Computed values

With HSE06 hybrid DFT, we obtain for H in an interstitial position in ilmenite-type zinc metatitanate a zero phonon line (hole capture at charge 0) of 3.99 eV, a relaxation energy (hole capture at charge 0) of 1.06 eV, a mean phonon energy (hole capture at charge 0) of 73 meV, a lower bound on the Huang Rhys factor (hole capture at charge 0) of 14.6, a classical barrier to nonradiative capture (hole capture at charge 0) of 2.01 eV and an emission peak if radiative (hole capture at charge 0) of 2.93 eV.
Calculations on γ-CuBr (F-43m) with a model fitted to full electron-phonon transport (PBEsol, on bands fitted to HSE06's, with spin-orbit coupling) yield a best power factor with holes, as a mean over directions, by a model fitted to full matrix elements of 13 μW/(cm K²).
With HSE06+SOC, we obtain for cesium nickel selenide (Cs₂Ni₃Se₄) (Fmmm) a undoped Seebeck coefficient with scattering by density of states (900 K) of 383 μV/K.
With r2SCAN meta-GGA, we obtain for Sr₃Au₂ intermetallic (R-3) a unscreened plasma energy of free electrons of 2.34 eV, a least unscreened plasma energy over polarisations of 2.09 eV, a lowest plasmon of 7.95 eV, a plasmonic quality −ε1/ε2 at 633 nm of 1.1, a sunlight absorbed by an opaque piece of 35 % and a daylight through a 10 nm film of 50 %.
With r2SCAN meta-GGA, we obtain for strontium platinum gold phosphide (Sr₂PtAuP₂) (P-6m2) a states at the Fermi level of 0.19 per eV per atom.
With B3LYP, we obtain for spinel zinc thiochromite a bulk modulus of 86 GPa. In experiments on ZnCr2S4 (Fd-3m), the bulk modulus is 96 GPa (300 K, synchrotron powder XRD in a diamond anvil cell with helium).
With r2SCAN+rVV10, we obtain for a neutral Au monovacancy in cesium gold oxide (CsAuO) (I4/mmm) (gold chemical potential at its upper limit) a formation energy of 1.2 eV.
With DFT-LDA, we obtain for Hf₃Zr₃VBi₂ intermetallic (P-62m) (remark: doubtful: it includes the strain energy of another functional's geometry) a formation energy of -0.3 eV per atom.
Calculations on Ca2Zn3InGa4 (P-4m2) with r2SCAN meta-GGA yield a plasma frequency of 5.33 eV, a rms Fermi velocity of 8.87 ×10⁵ m/s, a resistivity times mean free path of 16.7 ×10⁻¹⁶ Ω m², a lowest plasma frequency of 3.73 eV, a highest plasma frequency of 5.98 eV and a resistivity times mean free path along best axis of 13.9 ×10⁻¹⁶ Ω m².
With r2SCAN meta-GGA, we obtain for K₂GeO₃ (potassium metagermanate) (Cmc2₁) an electron mass (along c) of 0.46 m_e, an electron mass (along b) of 0.48 m_e and an electron mass (along a) of 0.50 m_e.
With r2SCAN meta-GGA, we obtain for PtAu3 (Pmmm) a density of states within about 0.2 eV of the Fermi level of 0.341 states/eV per atom, a mean Fermi velocity of 8.245 10⁵ m/s, a Drude plasma energy (mean over directions) of 6.672 eV and a resistivity times mean free path, ρλ (mean over directions) of 11.16 10⁻¹⁶ Ω m².
Calculations on NbFeIrPt intermetallic (I-4m2) with r2SCAN meta-GGA yield a shear modulus of 118 GPa, a Young's modulus of 306 GPa, a Poisson ratio of 0.30, a density of 15.1 g/cm³, a hydrostatic bulk modulus of 252 GPa and a universal anisotropy index of 0.93.
Calculations on europium iron hydride (Eu₂FeH₆) (Fm-3m) with HSE06 hybrid DFT yield a volume of 11 Å³ per atom.
With OFR2, we obtain for MnPt7 (R-3m) a net magnetic moment of 0.0 μB per atom.
With r2SCAN meta-GGA, we obtain for strontium magnesium chromium hydride (SrMg₂CrH₈) (P-3m1) an interband ε2 (0.5 eV) of 5.8, an interband ε2 (0.75 eV) of 1.4, an interband ε2 (1 eV) of 1.1, an interband ε2 (1.25 eV) of 0.59, an interband ε2 (1.5 eV) of 0.25 and an interband ε2 (2 eV) of 0.00.
Calculations on substitutional I on the Te site in potassium mercury thallium telluride (KHgTlTe) (F-43m) (1 out of 8) with r2SCAN meta-GGA (remark: doubtful) yield a substitution energy of -0.1 eV.
With r2SCAN meta-GGA, we obtain for CaPdO₅As (P-1) a mean electron effective mass of 0.71 electron masses.
Calculations on AlGaPd₂Co₂Mn₂ (P-4m2) with r2SCAN meta-GGA yield a shear modulus of 76.7 GPa, a Young's modulus of 198 GPa, a Poisson ratio of 0.29, a density of 8.43 g/cm³, a hydrostatic bulk modulus of 159 GPa and a universal anisotropy index of 1.1.
Calculations on substitutional N on the Se site in mercury rhodium selenide (HgRh₂Se₄) (Fd-3m) with r2SCAN with HSE06 band edges yield a transition level above valence band (+1/0) of 0.34 eV, a transition level below conduction band (+1/0) of 0.61 eV, a transition level above valence band (0/-1) of 0.41 eV and a transition level below conduction band (0/-1) of 0.54 eV.
With r2SCAN with HSE06 band edges, we obtain for an Ag monovacancy in AgGeSiP₃ (Cm) a transition level above valence band (0/-1) of 0.04 eV and a transition level below conduction band (0/-1) of 0.27 eV.
Calculations on La₄SbSe₂S (Fmmm) with vdW-DF2 yield a density of states within about 0.4 eV of the Fermi level of 0.640 states/eV per atom.
Calculations on BaCa₂Ga intermetallic (Cmcm) with r2SCAN meta-GGA yield a field gradient Vzz (Ba) of -10.5 ×10²¹ V/m², a field gradient's asymmetry (Ba) of 0.52, a quadrupole coupling size (Ba) of 59.7 MHz, a highest NQR line (Ba) of 31.2 MHz, a field gradient Vzz (Ca) of 1.78 ×10²¹ V/m² and a field gradient's asymmetry (Ca) of 0.60.
With r2SCAN+SOC, we obtain for holes in Zn2SnGeAs4 (I-4) (remark: The undoped crystal's own electrons and holes change the coefficient by 10 μV/K or more up to 10¹⁸ per cm³ at 600 K and up to 10¹⁹ at 900 K, and the second set's often at heavier doping and lower temperature too. Those values, of which some even have their sign reversed, hang on the gap, and on giving electrons and holes the same relaxation time. r2SCAN usually makes a gap too narrow. HSE06 gives these bands a gap of 0.82 eV) a Seebeck coefficient at 600 K (doping 1e+18 per cm³) of 428 μV/K, a Seebeck coefficient at 600 K (doping 1e+19 per cm³) of 356 μV/K, a Seebeck coefficient at 600 K (doping 1e+20 per cm³) of 184 μV/K and a Seebeck coefficient at 600 K (doping 1e+21 per cm³) of 75 μV/K.
With DFT (PBEsol), we obtain for TaVCr4Ga2 (I4/mmm) (remark: doubtful) a formation energy of 0.0 eV per atom.
Calculations on the (001) surface plane of calcium aluminum phosphide (Ca₃AlP₃) (Pnma) (terminated by half a layer of Ca, with Ca beneath, from the bulk band edges) with HSE06 hybrid DFT yield a surface electron affinity of 1.2 eV.
With r2SCAN shifted to the HSE06 gap, we obtain for BiPdSbO6 (P-31c) a calculated onset above band gap of 0.27 eV, an onset of direct absorption at 10 per μm of 2.67 eV, a direct absorption at 589 nm of 0.00 per μm and an efficiency of an ideal solar cell 0.5 μm thick by direct absorption of 11.3 %.
With GFN1-xTB (tight binding), we obtain for 3R-tungsten diselenide (remark: doubtful: it relaxed to a cell whose proportions differ from the given one's by over 8%) a shear modulus (Hill average) of 39.46 GPa, a Young's modulus (Hill average) of 95.19 GPa, an elastic constant C11 of 183.6 GPa, an elastic constant C12 of 25.08 GPa, an elastic constant C13 of 13.94 GPa and an elastic constant C33 of 68.33 GPa. In the lab, WSe2 (P63/mmc) shows a Young's modulus of 258.6 GPa (monolayer).
Calculations on BaCa2WN4 (Pmn21) with r2SCAN meta-GGA yield a largest Pockels coefficient of 4.09 pm/V, a largest n3r of 43.4 pm/V and a largest n3r over the permittivity along the field of 3.64 pm/V.
Calculations on the ScTeSe₄ (110) surface (C2/m) (terminated by half a layer of Te, with Se beneath) with r2SCAN+rVV10 yield a tensile surface stress averaged over directions of 0.0 N/m.
Calculations on ZrNiGa₂ intermetallic (Cmcm) with r2SCAN meta-GGA yield a resistivity times mean free path along worst axis of 23.9 ×10⁻¹⁶ Ω m².
With LC-ωPBE, we obtain for FeF₄ (iron tetrafluoride) (Cmmm) (ε = +1.5% along [100], all other strain components zero) (remark: not the ground state) a net magnetic moment of 0.0 μB per atom.
With r2SCAN meta-GGA, we obtain for zirconium silver boride (ZrAgB) (R3m) a unscreened plasma energy of free electrons of 2.38 eV, a least unscreened plasma energy over polarisations of 1.47 eV, a lowest plasmon of 15.64 eV, a plasmonic quality −ε1/ε2 at 633 nm of 0.43, a sunlight absorbed by an opaque piece of 39 % and a daylight through a 10 nm film of 30 %.